With r²SCAN, we obtain for inverse spinel magnesium gallate in Imma (T = 600 K) a median free path (heat carriers) of 78 nm, a median speed (heat carriers) of 4.4 km/s and a median lifetime (heat carriers) of 15 ps.
Calculations on Ga$_2$Al$_4$Sb$_3$As$_3$ in I$\bar{4}$2d with HSE06 yield a computed least direct gap of 1.67 eV.
Calculations on Co2NbGa in Fm-3m with r²SCAN yield a magnetic moment of 0.50 μB/atom. When it is measured, the saturation moment per atom is 0.4475 μB (10 K, magnetization).
Calculations on Ta$_2$Mo$_5$ in C2/m with r²SCAN yield a bulk modulus of 254 GPa.
With r²SCAN, we obtain for glaserite-type tripotassium sodium diselenate in P$\bar{3}$m1 a hole mass (in the ab plane) of 7.1 m_e and a hole mass (along c) of 9.2 m_e.
Calculations on Sc$_5$IrPt$_4$ in P4/mmm with r²SCAN yield a width of hyperbolic range of 0.00 eV and a mean interband ε2 from 800 to 2500 nm of 17.
Calculations on a crystalline MoTaC$_2$ gate on HfO$_2$ with r²SCAN with HSE06 band edges (remark: a learned potential made the glass; doubtful) yield a hole barrier of 3.801 eV.
Calculations on Mn$_2$Fe$_2$Co$_2$GaAl in P$\bar{4}$m2 with r²SCAN yield a wavelength (dip in reflectance) of 440 nm and a reflectance (dip in reflectance) of 39 %.
With r²SCAN+SOC, we obtain for valence-band holes in ScGaO$_3$ in C2/c a Seebeck coefficient at 900 K (doping 1e+18 per cm³) of 760 μV/K, a Seebeck coefficient at 900 K (doping 1e+19 per cm³) of 562 μV/K, a Seebeck coefficient at 900 K (doping 1e+20 per cm³) of 363 μV/K and a Seebeck coefficient at 900 K (doping 1e+21 per cm³) of 165 μV/K.
With HSE06, we obtain for SrZrO3 in R-3 a computed least direct gap of 6.39 eV and a computed band gap with spin-orbit coupling of 6.33 eV.
Calculations on Hf$_2$ZrFe$_9$ in R$\bar{3}$m with r²SCAN yield a states at the Fermi level per eV per atom of its element (Hf 5d) of 0.33, a states at the Fermi level per eV per atom of its element (Zr 4d) of 0.37 and a states at the Fermi level per eV per atom of its element (Fe 3d) of 0.30.
Calculations on electron transport in Ag$_2$CdSiSeS$_3$ in Cm with HSE06+SOC yield a Seebeck coefficient at 300 K (doping 1e+18 per cm³) of -293 μV/K, a Seebeck coefficient at 300 K (doping 1e+19 per cm³) of -121 μV/K and a Seebeck coefficient at 300 K (doping 1e+20 per cm³) of -32 μV/K.